DFT results

Compound, Symmetry, System, Functional, Remark, Result, measured
ordered VW0.5Mo0.5, No. 225, -, DFT-r2SCAN, -, perceptual lightness L* 81; a* value -1; color parameter b* 1; CIELAB chroma C* 1, -
V6Cr5Al, No. 71, -, DFT-r2SCAN, -, single-crystal elastic constant C11 204 GPa; single-crystal elastic constant C12 75.1 GPa; single-crystal elastic constant C13 103 GPa; single-crystal elastic constant C22 230 GPa; single-crystal elastic constant C23 69.9 GPa; single-crystal elastic constant C33 208 GPa, -
tetragonal lithium manganese(III) oxide, No. 141, -, r2SCAN+U, -, decomposition energy ΔE_d (compound minus competing phases) 17 meV/atom, -
Pd6Pt3Sn, No. 11, "neutral missing platinum atom (V_Pt), 2e site (0.95, 0.25, 0.6), under Pt-rich conditions", DFT-r2SCAN, ends as Sn on Pt's site beside a vacancy of Sn, formation enthalpy 0.13 eV, -
amorphous B30Co38Ni32, -, -, DFT-r2SCAN, a learned potential made the glass, harmonic specific heat at 500 K 0.521 J/(g K); harmonic specific heat at 600 K 0.533 J/(g K), -
CuSbSe3, No. 36, -, r2SCAN+rVV10, -, main component V_zz of the EFG tensor at Cu -1.20 ×10²¹ V/m²; Cu-site field-gradient asymmetry parameter 0.58; size of the Cu NMR quadrupolar coupling C_Q 6.37 MHz; highest nuclear quadrupole resonance frequency of copper 3.36 MHz; main component V_zz of the EFG tensor at Sb -6.57 ×10²¹ V/m²; Sb-site field-gradient asymmetry parameter 0.54, -
Fr2NaMoF6, No. 225, -, r2SCAN+U, -, opposite-spin valence band edge below the VBM 2.77 eV; CBM offset between the two spin channels 0.23 eV, -
SrPd3B, No. 74, -, DFT-HSE06, -, Θ_D (elastic) 268.4 K, -
ScRuIn5, No. 123, -, DFT-r2SCAN, -, mean Bader basin volume V_Bader of Sc 13.2 Å3; mean Bader basin volume V_Bader of Ru 21.2 Å3; mean Bader basin volume V_Bader of In 23.7 Å3, -
RuP4, P21/c, "temperature: 300, mass of: Ru, mass: 190.2", "Boltzmann equation in r2SCAN, with Ru's mass set to 190.2", -, "average lattice thermal conductivity at room temperature (BTE, r2SCAN) with the atomic mass of one element changed 20.20 W/m·K; phonon thermal conductivity κ_ph in the highest-κ direction at room temperature, from the Boltzmann equation with r2SCAN and a modified mass for one element 22.55 W/m·K; lattice thermal conductivity along the least conductive direction at room temperature (BTE, r2SCAN, one element's atomic mass modified) 16.90 W/m·K; ratio of maximum to minimum directional lattice thermal conductivity at room temperature from the Boltzmann transport equation with r2SCAN and an altered atomic mass for one element 1.33; direction-averaged κ_L at room temperature without isotope scattering (r2SCAN phonon BTE, modified atomic mass for one element) 21.24 W/m·K; mean relative phonon linewidth at room temperature (BTE, r2SCAN, one element's mass changed) 0.36 %", -
D019 Ti3Sn, -, (0001) in-plane biaxial strain of -1%, DFT-r2SCAN, -, a-axis length 5.832 angstrom; c lattice constant 4.782 angstrom; mass per unit volume 6.185 g/cc; mean nearest-neighbour distance 2.894 angstrom; minimum first-shell distance around Ti 2.887 angstrom; longest Ti–neighbour distance in the first coordination sphere 2.945 angstrom, "unstrained Ti3Sn (P63/mmc): density 6 g/cm³; unstrained Ti3Sn (hexagonal D0_19, P63/mmc): a = 5.916, c = 4.764 Å (literature value)"
ordered AlP0.5Sb0.5, No. 122, "(110) face, 4.1 Å thin film", DFT-HSE06, -, surface IP 6.01 eV, -
La2YNi9, R-3m, -, DFT-r2SCAN, -, formation energy -0.28 eV/atom, -
Ge3SeS2, No. 11, "(10-2) face, Ge-terminated, with GeS beneath, from the bulk band edges", r2SCAN+rVV10, -, surface EA 3.94 eV, -
Ta2WTe6, No. 12, -, r2SCAN+rVV10, -, first-neighbor distance r(Ta–Te) 2.64 angstrom; first-neighbor distance r(W–Te) 2.79 angstrom, -
NbNi6Ga, No. 187, -, DFT (LDA), -, DOS within ~0.2 eV of E_F 0.439 states/eV per atom, -
amorphous Sb43Si20Te37, -, -, r2SCAN with HSE06's shift, "a learned potential made the glass; this method failed a lab check: Tauc gap, between like materials", computed Tauc gap 0.646 eV, -
MnAlO3, No. 2, -, r2SCAN+U and HSE06, -, electronic dielectric constant 4.26; phonon contribution to the static permittivity 7.87; n 2.07; n_max − n_min 0.267; R (below E_g) 0.121; electronic polarisability 5.86 Å³ per formula unit, -
Nb2Mn4Ga3C3, C2/c, -, DFT-r2SCAN, -, main component V_zz of the EFG tensor at Nb -0.85 ×10²¹ V/m²; Nb-site field-gradient asymmetry parameter 0.88; size of the Nb NMR quadrupolar coupling C_Q 6.61 MHz; highest nuclear quadrupole resonance frequency of niobium 1.03 MHz, -
CoSb2O6, P42/mnm, -, DFT-PBEsol, -, a-axis length 4.661 angstrom; c lattice constant 9.379 angstrom, "a = 4.649, c = 9.276 Å (powder, neutron diffraction)"
Ba2PdSn, No. 160, -, r2SCAN+rVV10, -, reflectance at a wavelength of 450 nm 31 %; reflectance at a wavelength of 550 nm 46 %; reflectance at a wavelength of 633 nm 49 %; reflectance at a wavelength of 650 nm 50 %, -
Fe2CoNi2Ir7, No. 35, 2/2 superlattice, DFT-PBEsol, -, total magnetic moment per atom 0.42 μ_B/atom, -
Sc4AgAu2Zn, No. 166, -, DFT-r2SCAN, -, mean atomic volume 19.2 Å³ per atom, -
film of a-Be0.9Zr0.1O1.1 on GaN, -, -, r2SCAN with hybrid band edges, a learned potential made the glass; this method failed a lab check: barrier for electrons, electron barrier height 2.672 eV, -
Sc5RuRh4, No. 123, -, DFT-r2SCAN, -, "unscreened free-carrier plasma energy ħω_p 4.33 eV; minimum principal-axis bare plasma energy ħω_p,min 4.20 eV; lowest plasmon energy ħω_pl 10.87 eV; localised surface plasmon Q factor (−ε_1/ε_2) for 633 nm light 0.52; fraction of incident sunlight absorbed by an opaque specimen 40 %; visible light transmittance of a 10 nm film 44 %", -
LiAgCrO4, No. 82, +1.2% [001] uniaxial strain, DFT-HSE06, -, computed electronic band gap 3.23 eV, -
3R-copper aluminum oxide, -, p-type transport, HSE06 + spin-orbit coupling, -, Seebeck coefficient at room temperature and a carrier concentration of 1e+18 cm⁻³ 804 μV/K; Seebeck coefficient at room temperature and a carrier concentration of 1e+19 cm⁻³ 606 μV/K; Seebeck coefficient at room temperature and a carrier concentration of 1e+20 cm⁻³ 408 μV/K; Seebeck coefficient at room temperature and a carrier concentration of 1e+21 cm⁻³ 213 μV/K, -
ZnFeAs2O7, No. 14, -, r2SCAN+U, -, first-neighbor distance r(As–O) 1.65 angstrom; first-neighbor distance r(Fe–O) 1.97 angstrom; first-neighbor distance r(Zn–O) 2.03 angstrom, -
yttrium antimonide, No. 123, -, DFT-r2SCAN, -, lowest zone-center optical phonon frequency (negative if imaginary) 91.58 cm^-1, -
Ta2VO6, No. 12, "(010) face, 5.6 Å thin film", TM, -, total magnetic moment per atom 0.33 μ_B/atom, -
SnGe2Si, I-42d, electrons, r2SCAN + spin-orbit coupling, "The undoped crystal's own electrons and holes change the coefficient by 10 μV/K or more up to 10¹⁸ per cm³ at 600 K and up to 10¹⁹ at 900 K, and the second set's often at heavier doping and lower temperature too. Those values hang on the gap, and on giving electrons and holes the same relaxation time. r2SCAN usually makes a gap too narrow. HSE06 gives these bands a gap of 0.92 eV", largest ratio of power factor to scattering time at room temperature 21 ×10¹⁰ W/(m K² s); largest ratio of power factor to scattering time at 600 K 68 ×10¹⁰ W/(m K² s); largest ratio of power factor to scattering time at 900 K 130 ×10¹⁰ W/(m K² s), -
GePS, No. 52, -, r2SCAN+rVV10, without LO-TO splitting, ω_max(Γ) 434 cm^-1, -